PBEsol predicts that TiSe2 in Fd-3m has a minimum optical phonon frequency ω_min at the Γ point (imaginary modes negative) of 86.61 cm^-1, a mean linear thermal expansivity at 300 K of 14.79 ×10⁻⁶ K⁻¹, a Grüneisen constant γ at 300 K of 1.176, a Cp at 300 K of 71.73 J/(mol K) and a S(298.15 K) of 101.94 J/(mol K).
As measured, RuAl2 (orthorhombic TiSi2 type, Fddd) at ambient pressure has a heat capacity of 62.01 J/(mol K) (ceramic, 300 K, laser flash). PBEsol gives TiSi2-type RuAl2 (at p = 2 GPa) a minimum optical phonon frequency ω_min at the Γ point (imaginary modes negative) of 136.2 cm^-1, a mean linear thermal expansivity at 300 K of 7.621 ×10⁻⁶ K⁻¹, a Grüneisen constant γ at 300 K of 1.648, a Cp at 300 K of 64.65 J/(mol K) and a S(298.15 K) of 64.20 J/(mol K).
PET-OMAD-S (machine-learned potential) predicts that BaSrAg2As2 in P-3m1 has a minimum optical phonon frequency ω_min at the Γ point (imaginary modes negative) of 59.17 cm^-1, a mean linear thermal expansivity at 300 K of 16.92 ×10⁻⁶ K⁻¹, a CTE perpendicular to c at 300 K of 11.48 ×10⁻⁶ K⁻¹, a c-axis coefficient of thermal expansion (CTE) at 300 K of 27.81 ×10⁻⁶ K⁻¹, a Grüneisen constant γ at 300 K of 1.534 and a Cp at 300 K of 149.22 J/(mol K).
PET-OMAD-S (machine-learned potential) predicts that TiNbMo2 in Fm-3m has a minimum optical phonon frequency ω_min at the Γ point (imaginary modes negative) of 151.8 cm^-1, a mean linear thermal expansivity at 300 K of 7.556 ×10⁻⁶ K⁻¹, a Grüneisen constant γ at 300 K of 1.656, a Cp at 300 K of 94.60 J/(mol K) and a S(298.15 K) of 124.60 J/(mol K).
Experiment gives SrWO4 (I41/a) a heat capacity of 125.5 J/(mol K) (298 K) and a standard entropy of 134 J/(mol K) (298 K). Experiment gives SrWO4 (scheelite, I41/a) a linear thermal expansion coefficient of 10 10⁻⁶/K (single crystal, along b). PET-OMAD-S (machine-learned potential) predicts that SrWO4 in P2/c has a minimum optical phonon frequency ω_min at the Γ point (imaginary modes negative) of 74.38 cm^-1, a mean linear thermal expansivity at 300 K of 14.48 ×10⁻⁶ K⁻¹, a Grüneisen constant γ at 300 K of 1.447, a Cp at 300 K of 117.06 J/(mol K) and a S(298.15 K) of 133.08 J/(mol K).
PET-OMAD-S (machine-learned potential) gives RuPt3 in Pmmm a minimum optical phonon frequency ω_min at the Γ point (imaginary modes negative) of 99.95 cm^-1, a mean linear thermal expansivity at 300 K of 7.904 ×10⁻⁶ K⁻¹, a Grüneisen constant γ at 300 K of 2.408, a Cp at 300 K of 97.40 J/(mol K) and a S(298.15 K) of 144.80 J/(mol K).
PBEsol gives CaSiN2 in I-42d a minimum optical phonon frequency ω_min at the Γ point (imaginary modes negative) of 158.4 cm^-1, a mean high-frequency relative permittivity of 5.068, a mean linear thermal expansivity at 300 K of 7.644 ×10⁻⁶ K⁻¹, a Grüneisen constant γ at 300 K of 1.268, a Cp at 300 K of 67.72 J/(mol K) and a S(298.15 K) of 62.04 J/(mol K).
PBEsol gives SbTeSe in C2/m a minimum optical phonon frequency ω_min at the Γ point (imaginary modes negative) of 44.24 cm^-1, a mean linear thermal expansivity at 300 K of 4.508 ×10⁻⁶ K⁻¹, a Grüneisen constant γ at 300 K of 0.181, a Cp at 300 K of 73.17 J/(mol K) and a S(298.15 K) of 140.07 J/(mol K).
r²SCAN gives Heusler TaRu2Al a minimum optical phonon frequency ω_min at the Γ point (imaginary modes negative) of 179.2 cm^-1, a mean linear thermal expansivity at 300 K of 5.611 ×10⁻⁶ K⁻¹, a Grüneisen constant γ at 300 K of 1.703, a Cp at 300 K of 91.32 J/(mol K) and a S(298.15 K) of 105.88 J/(mol K).
r²SCAN predicts that IrPtSi in F-43m has a minimum optical phonon frequency ω_min at the Γ point (imaginary modes negative) of 189.4 cm^-1, a mean linear thermal expansivity at 300 K of 6.307 ×10⁻⁶ K⁻¹, a Grüneisen constant γ at 300 K of 1.962, a Cp at 300 K of 68.55 J/(mol K) and a S(298.15 K) of 88.11 J/(mol K).
Experiment gives BaCO3 (Pnma) a linear thermal expansion coefficient of 23.2 10⁻⁶/K (powder, 298 to 1067 K, synchrotron X-ray diffraction) and a heat capacity of 85.35 J/(mol K) (298 K). Experiment gives BaCO3 (orthorhombic, Pnma) a standard entropy of 112 J/(mol K). PET-OMAD-S (machine-learned potential) gives monoclinic BaCO3 in P21/m a minimum optical phonon frequency ω_min at the Γ point (imaginary modes negative) of 63.70 cm^-1, a mean linear thermal expansivity at 300 K of 15.23 ×10⁻⁶ K⁻¹, a Grüneisen constant γ at 300 K of 1.124, a Cp at 300 K of 85.45 J/(mol K) and a S(298.15 K) of 115.30 J/(mol K).
PBEsol predicts that Al2CTe in I-42d has a minimum optical phonon frequency ω_min at the Γ point (imaginary modes negative) of 107.0 cm^-1, a mean linear thermal expansivity at 300 K of 4.686 ×10⁻⁶ K⁻¹, a Grüneisen constant γ at 300 K of 0.746, a Cp at 300 K of 79.44 J/(mol K) and a S(298.15 K) of 91.88 J/(mol K).
PET-OMAD-S (machine-learned potential) predicts that AlSiCN in P3m1 has a minimum optical phonon frequency ω_min at the Γ point (imaginary modes negative) of 234.3 cm^-1, a mean linear thermal expansivity at 300 K of 2.725 ×10⁻⁶ K⁻¹, a CTE perpendicular to c at 300 K of 2.104 ×10⁻⁶ K⁻¹, a c-axis coefficient of thermal expansion (CTE) at 300 K of 3.969 ×10⁻⁶ K⁻¹, a Grüneisen constant γ at 300 K of 0.697 and a Cp at 300 K of 58.76 J/(mol K).
Experimentally, La2O3 (P-3m1) has a heat capacity of 108.8 J/(mol K) (298.15 K, evaluated compilation) and a standard entropy of 127.32 J/(mol K) (298 K). Experimentally, La2O3 (hexagonal, P-3m1) has a linear thermal expansion coefficient of 11.9 10⁻⁶/K. PBEsol predicts that La2O3 in R-3c has a minimum optical phonon frequency ω_min at the Γ point (imaginary modes negative) of 113.5 cm^-1, a mean linear thermal expansivity at 300 K of 7.548 ×10⁻⁶ K⁻¹, a Grüneisen constant γ at 300 K of 1.015, a Cp at 300 K of 109.75 J/(mol K) and a S(298.15 K) of 132.35 J/(mol K).
PET-OMAD-S (machine-learned potential) predicts that GaAl3PSb3 in Pm has a minimum optical phonon frequency ω_min at the Γ point (imaginary modes negative) of 54.17 cm^-1, a mean linear thermal expansivity at 300 K of 5.153 ×10⁻⁶ K⁻¹, a Grüneisen constant γ at 300 K of 0.612, a Cp at 300 K of 181.52 J/(mol K) and a S(298.15 K) of 253.52 J/(mol K).
r²SCAN gives Nb3Au in P4/mmm a minimum optical phonon frequency ω_min at the Γ point (imaginary modes negative) of 112.3 cm^-1, a mean linear thermal expansivity at 300 K of 8.231 ×10⁻⁶ K⁻¹, a Grüneisen constant γ at 300 K of 1.981, a Cp at 300 K of 99.20 J/(mol K) and a S(298.15 K) of 151.12 J/(mol K).